Simulation summary

| formula | symmetry | case | experimental value | functional | remark | result |
|---|---|---|---|---|---|---|
| tetragonal Mn3 P1 | I-4, No. 82 | - | - | r²SCAN | - | volume scaling exponent of the magnetic moment 1.12; incompressibility K 74.1 GPa |
| orthorhombic As3 Na1 Si3 | Pbam, No. 55 | - | - | r²SCAN | - | E_f -0.27 eV per atom |
| famatinite Cu3SbS4 | - | ε_[100] = +2%, uniaxial | Cu3SbS4 (I-42m): highest zone-centre phonon 344 cm⁻¹ (film, Raman) | GGA-PBEsol | without LO-TO splitting | ω_max(Γ) 304 cm⁻¹ |
| cubic CaF2 | - | - | band gap 12.0 eV | TPSS | - | theoretical bandgap energy 7.88 eV |